Computed values

Task: estimate the r2SCAN+U result for Ni<sub>3</sub>Ge<sub>3</sub>V<sub>2</sub>O<sub>12</sub> (C2/m, monoclinic).
Answer: maximum atomic magnetic moment μ<sub>max</sub> 1.70 μ_B, magnetization 0.00 T and energetic preference for ferromagnetism over the lowest-lying alternative ordering -27 meV per magnetic atom

Task: estimate the r2SCAN+U result for Co<sub>2</sub>GaF<sub>7</sub> (P2<sub>1</sub>/c, monoclinic).
Answer: maximum atomic magnetic moment μ<sub>max</sub> 2.64 μ_B, magnetization 0.00 T and energetic preference for ferromagnetism over the lowest-lying alternative ordering -6 meV per magnetic atom

Task: estimate the r2SCAN result for Ta<sub>2</sub>FeCo<sub>5</sub>Be<sub>2</sub> (P4/mbm, tetragonal).
Answer: maximum atomic magnetic moment μ<sub>max</sub> 3.05 μ_B, magnetization 0.65 T, absolute spin polarisation at the Fermi level 45 % and energetic preference for ferromagnetism over the lowest-lying alternative ordering 21 meV per magnetic atom

Task: estimate the r2SCAN result for V<sub>2</sub>GaSn (P-6m2, hexagonal).
Answer: maximum atomic magnetic moment μ<sub>max</sub> 1.73 μ_B, magnetization 0.09 T, absolute spin polarisation at the Fermi level 20 % and energetic preference for ferromagnetism over the lowest-lying alternative ordering -100 meV per magnetic atom

Q: What does r2SCANh give for Sr2ScO3 (Immm)?
A: The maximum atomic magnetic moment μ<sub>max</sub> is 0.09 μ_B and the magnetization is 0.00 T.

Task: estimate the r2SCAN result for MnPt<sub>8</sub>Ga<sub>7</sub>Sn<sub>8</sub> (F-43m, cubic).
Answer: maximum atomic magnetic moment μ<sub>max</sub> 4.19 μ_B, magnetization 0.00 T, absolute spin polarisation at the Fermi level 0.00 % and energetic preference for ferromagnetism over the lowest-lying alternative ordering -5 meV per magnetic atom

Task: estimate the r2SCAN+U result for Rb<sub>2</sub>NaVOF<sub>5</sub> (I4mm, tetragonal) (remark: the magnetic order is undecided).
Answer: maximum atomic magnetic moment μ<sub>max</sub> 0.75 μ_B, magnetization 0.08 T and energetic preference for ferromagnetism over the lowest-lying alternative ordering 0.0 meV per magnetic atom

Task: estimate the r2SCAN+U result for CuFeHf<sub>2</sub>O<sub>6</sub> (Pc, monoclinic).
Answer: maximum atomic magnetic moment μ<sub>max</sub> 3.69 μ_B, magnetization 0.00 T and energetic preference for ferromagnetism over the lowest-lying alternative ordering -214 meV per magnetic atom

Task: estimate the r2SCAN+rVV10 result for Hf<sub>3</sub>MoAs<sub>6</sub> (Pm, monoclinic).
Answer: maximum atomic magnetic moment μ<sub>max</sub> 0.51 μ_B, magnetization 0.00 T, absolute spin polarisation at the Fermi level 0.00 % and energetic preference for ferromagnetism over the lowest-lying alternative ordering -13 meV per magnetic atom

Task: estimate the r2SCAN result for Ta2TeS3 (P3m1) (remark: the magnetic order is undecided).
Answer: maximum atomic magnetic moment μ<sub>max</sub> 0.31 μ_B, magnetization 0.12 T, absolute spin polarisation at the Fermi level 54 % and energetic preference for ferromagnetism over the lowest-lying alternative ordering 0.0 meV per magnetic atom

Task: estimate the r2SCAN result for ErNbSi (I4/mmm, tetragonal) (remark: 4f moments left out).
Answer: maximum atomic magnetic moment μ<sub>max</sub> 0.15 μ_B, magnetization 0.00 T, absolute spin polarisation at the Fermi level 0.00 % and energetic preference for ferromagnetism over the lowest-lying alternative ordering -11 meV per magnetic atom

Task: estimate the r2SCAN+rVV10 result for CrSn3P4 (P-3).
Answer: maximum atomic magnetic moment μ<sub>max</sub> 2.68 μ_B, magnetization 0.18 T, absolute spin polarisation at the Fermi level 7 % and energetic preference for ferromagnetism over the lowest-lying alternative ordering 6 meV per magnetic atom

Q: What does r2SCAN give for V4N3 (Pbam)?
A: The maximum atomic magnetic moment μ<sub>max</sub> is 0.59 μ_B, the magnetization is 0.00 T, the absolute spin polarisation at the Fermi level is 0.00 % and the energetic preference for ferromagnetism over the lowest-lying alternative ordering is -13 meV per magnetic atom.

Task: estimate the r2SCAN result for Sc<sub>2</sub>CoGe<sub>2</sub> (C2/m, monoclinic).
Answer: maximum atomic magnetic moment μ<sub>max</sub> 0.98 μ_B, magnetization 0.00 T, absolute spin polarisation at the Fermi level 0.00 % and energetic preference for ferromagnetism over the lowest-lying alternative ordering -7 meV per magnetic atom

Task: estimate the HSE06 result for BaTi<sub>6</sub>O<sub>12</sub> (I4/m, tetragonal) (remark: the magnetic order is undecided).
Answer: maximum atomic magnetic moment μ<sub>max</sub> 0.61 μ_B, magnetization 0.10 T and energetic preference for ferromagnetism over the lowest-lying alternative ordering -1 meV per magnetic atom

Task: estimate the r2SCAN+U result for Cu5FeAlRh5O13 (P3m1) (remark: the magnetic order is undecided).
Answer: maximum atomic magnetic moment μ<sub>max</sub> 3.58 μ_B and magnetization 0.00 T

Task: estimate the r2SCAN result for Ga<sub>7</sub>TcSi<sub>8</sub>O<sub>28</sub> (P2, monoclinic) (remark: the magnetic order is undecided).
Answer: maximum atomic magnetic moment μ<sub>max</sub> 1.21 μ_B, magnetization 0.05 T and energetic preference for ferromagnetism over the lowest-lying alternative ordering 0.0 meV per magnetic atom

Task: estimate the r2SCAN+rVV10 result for RuSF<sub>2</sub> (P2<sub>1</sub>/c, monoclinic) (remark: the magnetic order is undecided).
Answer: maximum atomic magnetic moment μ<sub>max</sub> 1.09 μ_B, magnetization 0.10 T, absolute spin polarisation at the Fermi level 26 % and energetic preference for ferromagnetism over the lowest-lying alternative ordering -18 meV per magnetic atom

Task: estimate the r2SCAN+U result for NiW<sub>2</sub>O<sub>6</sub> (P4<sub>2</sub>/mnm, tetragonal).
Answer: maximum atomic magnetic moment μ<sub>max</sub> 1.63 μ_B, magnetization 0.00 T and energetic preference for ferromagnetism over the lowest-lying alternative ordering -2 meV per magnetic atom

Q: What does r2SCAN+U give for chromium orthoniobate (CrNbO<sub>4</sub>) (I4<sub>1</sub>md, tetragonal)?
A: The maximum atomic magnetic moment μ<sub>max</sub> is 2.41 μ_B, the magnetization is 0.00 T and the energetic preference for ferromagnetism over the lowest-lying alternative ordering is -1 meV per magnetic atom.

Q: What does r2SCAN give for bismuth nickel oxide (BiNiO<sub>3</sub>) (P2<sub>1</sub>/c, monoclinic) (remark: the magnetic order is undecided)?
A: The maximum atomic magnetic moment μ<sub>max</sub> is 1.39 μ_B, the magnetization is 0.21 T, the absolute spin polarisation at the Fermi level is 22 % and the energetic preference for ferromagnetism over the lowest-lying alternative ordering is 2 meV per magnetic atom.
In experiments on BiNiO3 (P-1), the ordered moment is 1.76 μB (for Ni, 5 K, neutron powder diffraction).

Q: What does r2SCAN+rVV10 give for FeCH<sub>3</sub>PO<sub>3</sub>·H<sub>2</sub>O (P2<sub>1</sub>, monoclinic)?
A: The maximum atomic magnetic moment μ<sub>max</sub> is 3.37 μ_B, the magnetization is 0.00 T and the energetic preference for ferromagnetism over the lowest-lying alternative ordering is -11 meV per magnetic atom.

Task: estimate the r2SCAN result for Cu6MgO8 (Fm-3m) (remark: the magnetic order is undecided).
Answer: maximum atomic magnetic moment μ<sub>max</sub> 0.46 μ_B, magnetization 0.13 T, absolute spin polarisation at the Fermi level 64 % and energetic preference for ferromagnetism over the lowest-lying alternative ordering -12 meV per magnetic atom

Q: What does r2SCAN+U give for Na<sub>4</sub>Mn<sub>2</sub>Si<sub>3</sub>O<sub>10</sub> (C2/c, monoclinic) (remark: the magnetic order is undecided)?
A: The maximum atomic magnetic moment μ<sub>max</sub> is 4.19 μ_B, the magnetization is 0.48 T and the energetic preference for ferromagnetism over the lowest-lying alternative ordering is -1 meV per magnetic atom.

Q: What does r2SCAN give for Ba<sub>2</sub>IrO<sub>3</sub> (Immm, orthorhombic)?
A: The maximum atomic magnetic moment μ<sub>max</sub> is 0.31 μ_B, the magnetization is 0.00 T, the absolute spin polarisation at the Fermi level is 0.00 % and the energetic preference for ferromagnetism over the lowest-lying alternative ordering is -16 meV per magnetic atom.

Q: What does r2SCAN give for Gd3Pd4 (R-3) (remark: the magnetic order is undecided)?
A: The maximum atomic magnetic moment μ<sub>max</sub> is 7.06 μ_B, the magnetization is 0.57 T, the absolute spin polarisation at the Fermi level is 11 % and the energetic preference for ferromagnetism over the lowest-lying alternative ordering is -4 meV per magnetic atom.

Task: estimate the r2SCAN result for SnV<sub>6</sub>O<sub>8</sub>F<sub>6</sub> (C2/m, monoclinic) (remark: the magnetic order is undecided).
Answer: maximum atomic magnetic moment μ<sub>max</sub> 1.52 μ_B, magnetization 0.52 T and energetic preference for ferromagnetism over the lowest-lying alternative ordering 0.0 meV per magnetic atom

Task: estimate the r2SCAN result for ScMo<sub>4</sub>N<sub>6</sub> (P-31m, trigonal).
Answer: maximum atomic magnetic moment μ<sub>max</sub> 1.21 μ_B, magnetization 0.00 T and energetic preference for ferromagnetism over the lowest-lying alternative ordering -172 meV per magnetic atom

Task: estimate the r2SCAN result for Ti<sub>4</sub>Mn<sub>4</sub>N (Pmna, orthorhombic).
Answer: maximum atomic magnetic moment μ<sub>max</sub> 2.87 μ_B, magnetization 0.07 T and absolute spin polarisation at the Fermi level 51 %

Q: What does r2SCAN+U give for LiMnF<sub>3</sub> (P3c1, trigonal) (remark: the magnetic order is undecided)?
A: The maximum atomic magnetic moment μ<sub>max</sub> is 4.24 μ_B, the magnetization is 0.34 T and the energetic preference for ferromagnetism over the lowest-lying alternative ordering is -10 meV per magnetic atom.

Task: estimate the r2SCAN result for MnAu2 (I4/mmm) (remark: the magnetic order is undecided).
Answer: maximum atomic magnetic moment μ<sub>max</sub> 4.16 μ_B, magnetization 0.98 T, absolute spin polarisation at the Fermi level 15 % and energetic preference for ferromagnetism over the lowest-lying alternative ordering 1 meV per magnetic atom
In experiments on it, the ordered moment is 3.5 μB (for Mn) and the saturation moment per atom is 1.16 μB (tetragonal, in a saturating field, field-induced ferromagnetic state, extrapolated to infinite field and 0 K, magnetization).

Q: What does r2SCANh give for MgCrF<sub>6</sub> (R-3, rhombohedral) (remark: the magnetic order is undecided)?
A: The maximum atomic magnetic moment μ<sub>max</sub> is 1.63 μ_B, the magnetization is 0.24 T and the energetic preference for ferromagnetism over the lowest-lying alternative ordering is 0.0 meV per magnetic atom.